Calculated properties

## Ba2MnCrO6 in Fm-3m
r²SCAN+U results
ΔE_f: -2.5 eV per atom

## B2 RuAl
PET-MAD-S 1.6 (machine-learned potential) results
polycrystalline shear modulus in the Voigt-Reuss-Hill approximation: 107.9 GPa
Young's modulus (Voigt–Reuss–Hill average): 274.4 GPa
single-crystal elastic constant C11: 316.9 GPa
single-crystal elastic constant C12: 141.8 GPa
single-crystal elastic constant C44: 124.0 GPa
Poisson's ratio from the Hill-averaged bulk and shear moduli: 0.272
lab value: shear modulus 106 GPa (polycrystal, experimental column of Table 8), Young's modulus 271 GPa (polycrystal, experimental column of Table 8), Poisson's ratio 0.28 (polycrystal, experimental column of Table 8)

## HfSiSe4 in I41/amd
PBE results
conduction-band effective mass: 0.20 m_0

## CaPdCu2Zn2 in Amm2, orthorhombic
r2SCAN results
electrical resistivity of a square nanowire 8 nm wide at 300 K (r2SCAN): 14.7 μΩ cm

## PbPt2I6 in P21/c, monoclinic
a learned potential, which relaxed it where DFT didn't results
MLIP-relaxed volume: 34.46 A^3/atom
ML-potential formation energy at its own relaxed geometry: -0.202 eV per atom
ML-predicted energy above hull at the ML-relaxed geometry: 96 meV per atom

## MgZnSSe in Pmm2, +2.4% biaxial strain in the (010) plane, other dimensions held
PBE results
computed lowest direct bandgap: 1.788 eV

## Bi4HgS2I2 in C2/m
r²SCAN+D4 results
energy relative to the most stable decomposition products: 61 meV per atom

## Ac3AlC in Pm-3m
r2SCAN results
mass density: 7.38 g/cm3
cohesive energy: 4.46 eV per atom
total density of states (TDOS) at E_F: 0.499 per eV per atom

## Hf in P6/mmm
PET-OMat-S (machine-learned potential) results
V/N: 22 A^3/atom
lab value: Hf (P63/mmc): volume 22.35 Å³/atom (diffraction)

## YNiBi in P4/nmm, tetragonal
r²SCAN+rVV10 results
ΔE_f: -0.6 eV per atom

## PdHg4 in Im-3m, cubic
r2SCAN results
ρ(300 K): 26 μΩ cm

## BaAl2NF5 in Immm, orthorhombic
r2SCAN results
mass density: 4.16 g/cm3
energy relative to the most stable decomposition products: 511 meV per atom
cohesive energy: 5.06 eV per atom

## InCu in P4/nmm, tetragonal
PBEsol results
DOS within ~0.2 eV of E_F: 0.380 states/eV per atom
avg. Fermi velocity v_F: 11.08 10⁵ m/s
Drude plasma energy ħω_p averaged over directions: 9.741 eV
free-carrier plasma energy in the ab plane: 9.707 eV
c-axis Drude plasma frequency: 9.809 eV
⟨ρλ⟩ (orientational average): 6.915 10⁻¹⁶ Ω m²

## NaCdP in P4/nmm, tetragonal
r2SCAN results
remark: without LO-TO splitting
highest optical phonon frequency at Γ: 279 cm^-1

## NaGe3 in Pm-3m, cubic
PBE+D3(BJ) results
lowest zone-centre optic mode frequency (negative when imaginary): -59.88 cm^-1

## (001)-oriented La3Ni2B2N3 surface in I4/mmm, tetragonal
RPBE results
adsorption energy of atomic hydrogen at the GGA-RPBE level: -0.18 eV
DFT-RPBE CH3 adsorption energy: 0.94 eV
RPBE adsorption energy difference ΔE_H − ΔE_CH3: -1.12 eV

## Fe2PtGa in F-43m
r2SCAN results
ΔE_f: -0.3 eV per atom

## AgCdF3 in R3c, rhombohedral
r2SCAN results
ΔE_f: -1.9 eV per atom

## hcp Ag
PET-OMAD-S (machine-learned potential) results
remark: without LO-TO splitting
highest optical phonon frequency at Γ: 172 cm^-1

## AgCuNiF6 in Pc, monoclinic
r²SCAN+U results
mass density: 5.12 g/cm3
total density of states (TDOS) at E_F: 0.109 per eV per atom

## Cu2BeGeS4 in I-42m, tetragonal
r2SCAN results
ΔE_f: -0.6 eV per atom

## CsHg2Se3 in C2
r²SCAN+rVV10 results
ΔE_f: -0.6 eV per atom

## AgAu3I4 in C2/m
HSE06 results
computed energy band gap: 2.1 eV

## LuZrTcZn in P4mm, tetragonal
PBEsol with the coupling to phonons results
Sommerfeld coefficient: 9.56 mJ/(mol K²)

## Ag3Au5S4 in P-1, triclinic
r²SCAN+rVV10 results
mass density: 9.31 g/cm3
cohesive energy: 3.50 eV per atom

## Cs2AuO2Br in Cmcm, orthorhombic
r²SCAN+rVV10 results
computed energy band gap: 1.9 eV

## SnS doped to 10^15.8 cm⁻³ with lithium, grown at 400 °C in 10^−2.5 bar of hydrogen with the anion chemical potential a fraction 1 of the way from the anion-poor to the anion-rich limit, and subsequently annealed at 275 °C
VASP (PBEsol with hybrid band edges) results
remark: hydrogen from H2 or its compound with the anion, whichever gives it the lower chemical potential
log10 of the free hole concentration p in cm⁻³: 18.87
log₁₀ of the solubility C_sol in cm⁻³: 19.73
thermodynamic supersaturation: -0.657 eV

## RuAgRh2 in P3m1
r2SCAN results
lowest zone-centre optic mode frequency (negative when imaginary): 62.89 cm^-1

## YCuOS in P4/nmm
r²SCAN+rVV10 results
mass density: 5.57 g/cm3
energy relative to the most stable decomposition products: 30 meV per atom
cohesive energy: 5.88 eV per atom

## CsBeI3 in R3m, rhombohedral
DD-RSH-CAM with spin-orbit coupling results
computed DD-RSH-CAM E_g(min. direct) − E_g(fundamental): 0.34 eV

## URuAl in P-62m, hexagonal
r2SCAN results
mass density: 11.01 g/cm3
energy relative to the most stable decomposition products: 47 meV per atom
cohesive energy: 5.59 eV per atom
total density of states (TDOS) at E_F: 1.03 per eV per atom

## NaZnP in P4/nmm, tetragonal
r²SCANh results
ΔE_f: -0.5 eV per atom